OFR2 run on InSnTi6 (Pmm2, No. 25) finished: electronic density of states near the Fermi level (within about 0.2 eV) = 1.008 states/eV per atom
hybrid DFT (HSE06) run on Sn3Te (P4/mmm, No. 123) finished: calculated band gap E_g = 0.0 eV
r2SCANh run on calcite lutetium orthoborate finished: V/N = 11 A^3/atom; vs experiment: volume = 11.31 Å³/atom (diffraction)
DFT (r2SCAN) run on GaGeY (I4_1md, No. 109) finished: Y 4d projected DOS at the Fermi level (states/eV per Y atom) = 0.35, Ga 4s projected DOS at the Fermi level (states/eV per Ga atom) = 0.087, Ga 4p projected DOS at the Fermi level (states/eV per Ga atom) = 0.11, Ge 4s projected DOS at the Fermi level (states/eV per Ge atom) = 0.075, Ge 4p projected DOS at the Fermi level (states/eV per Ge atom) = 0.091
HSE06 + spin-orbit coupling run on CdMg6O8Zn (P4/mmm, No. 123), electron carriers finished: S (300 K, doping 1e+18 cm⁻³) = -338 μV/K, S (300 K, doping 1e+19 cm⁻³) = -155 μV/K, S (300 K, doping 1e+20 cm⁻³) = -43 μV/K
r2SCAN and r2SCAN+rVV10 run on BaBi2Te4 (Cmcm, No. 63) (remark: has imaginary modes) finished: ion-clamped dielectric constant = 16.4, refraction index = 4.05, n_max − n_min = 0.702, reflectivity below the band gap = 0.365, electronic part of the polarisability (α_el) = 51.9 Å³ per formula unit, wavenumber of the highest-lying longitudinal polar phonon = 148 cm^-1
DFT (r2SCAN) run on GdI5La2RuSc (P1, No. 1) finished: K_0 = 18 GPa
HSE06 + spin-orbit coupling run on La2O4Pt (Cmce, No. 64) finished: S_a (undoped, 900 K) = 1076 μV/K, intrinsic b-axis thermopower at 900 K = -514 μV/K, thermoelectric power of the undoped crystal parallel to the c axis at 900 K = -511 μV/K
r2SCAN+rVV10 run on Er (0001) grown on Ni3Se2 (10-11) finished: interface separation energy = 3.05 J m-2, minimum atom–atom distance between film and substrate = 2.63 Å, Φ(Er) − Φ(Ni3Se2) = -1.15 eV
DFT (r2SCAN) run on F4ScTl (C2/c, No. 15) finished: conduction-band effective mass along b = 0.71 mₑ, conduction-band effective mass at 5° from the c axis = 1.0 mₑ, electron mass in a direction 5° away from the perpendicular to the b–c plane = 2.6 mₑ
r2SCAN+rVV10 run on C11H11NO5Zn (P-1, No. 2) finished: shear modulus G = 7.9 GPa, Young's modulus of elasticity = 20.6 GPa, Poisson ratio = 0.30, ρ_calc = 1.76 g/cm^3, bulk modulus −V(∂P/∂V) = 12.5 GPa, universal anisotropy index A^U = 19
r2SCAN+U run on O7V3Zn (P-1, No. 2) finished: B/G = 2.35, longitudinal speed of sound = 5.58 km/s, S-wave velocity V_S = 2.90 km/s, average sound velocity = 3.25 km/s, θ_Debye = 431 K, amorphous limit of the lattice thermal conductivity = 1.3 W/m-K
r2SCAN+rVV10 run on Zn (0001)–V2O5 (001) (shcherbinaite structure) interface finished: interfacial distance = 2.41 Å
r2SCAN+rVV10 run on a-Si0.461B0.258C0.281:H (11 at.% H, density 2.275 g/cm³) (remark: a learned potential made the glass; this method failed its lab check; its conductivities tend to be low) finished: vibrational thermal conductivity at 600 K in the Allen–Feldman model = 0.970 W/m-K
N12 run on Al2O5V(001) slab (Cmcm, No. 63), thickness t = 4.8 Å finished: net spin moment = 0.1 Bohr magnetons per atom
DFT-PBEsol run on AgCuSi (F-43m, No. 216) finished: K_0 = 117 GPa
DFT (r2SCAN) run on BaO6Sr2W (P2_1/c, No. 14) finished: energy above the hull (EAH) = 77 meV/atom, atomization energy per atom = 5.98 eV/atom, ρ_calc = 6.27 g/cm^3, E_form (SOC) = -2.912 eV/atom
DFT (r2SCAN) run on AgRh2Sn (Fm-3m, No. 225) finished: Rh 4d projected DOS at the Fermi level (states/eV per Rh atom) = 0.66, Ag 4d projected DOS at the Fermi level (states/eV per Ag atom) = 0.070, Sn 5s projected DOS at the Fermi level (states/eV per Sn atom) = 0.022, Sn 5p projected DOS at the Fermi level (states/eV per Sn atom) = 0.11
r2SCAN+rVV10 run on tungsten sulfide selenide (WSeS) (P-6m2, No. 187), absolute temperature 300 K finished: median velocity of phonons carrying heat along the best-conducting direction = 2.3 km/s, median τ_ph (heat carriers, highest-κ direction) = 65 ps
r2SCAN+rVV10 run on ordered W0.5Mo0.5S2 (Cmm2, No. 35) finished: mean Bader atomic volume of tungsten = 12.7 Å^3, mean Bader atomic volume of molybdenum = 12.3 Å^3, mean Bader atomic volume of sulfur = 21.3 Å^3
DFT (r2SCAN) run on La3Si3Zn (Imm2, No. 44) finished: 11 component of the elastic stiffness tensor in Voigt notation = 148 GPa, 12 component of the elastic stiffness tensor in Voigt notation = 48.5 GPa, 13 component of the elastic stiffness tensor in Voigt notation = 31.4 GPa, 22 component of the elastic stiffness tensor in Voigt notation = 118 GPa, 23 component of the elastic stiffness tensor in Voigt notation = 43.7 GPa, 33 component of the elastic stiffness tensor in Voigt notation = 139 GPa
DFT (r2SCAN) run on InPdTiZr (P4mm, No. 99) finished: mean-field critical temperature = 233 K, Curie-Weiss temperature θ_CW = 233 K, energy width of the spin-wave spectrum = 322 meV
r2SCAN+rVV10 run on SrF2 (111) grown on 1L HfS2 (remark: this method missed its lab check) finished: static dielectric constant ε_⊥ of the film perpendicular to its plane = 6.40
vdW-DF3-opt2 run on HfNi2P2 (P-3m1, No. 164) finished: V/N = 14 A^3/atom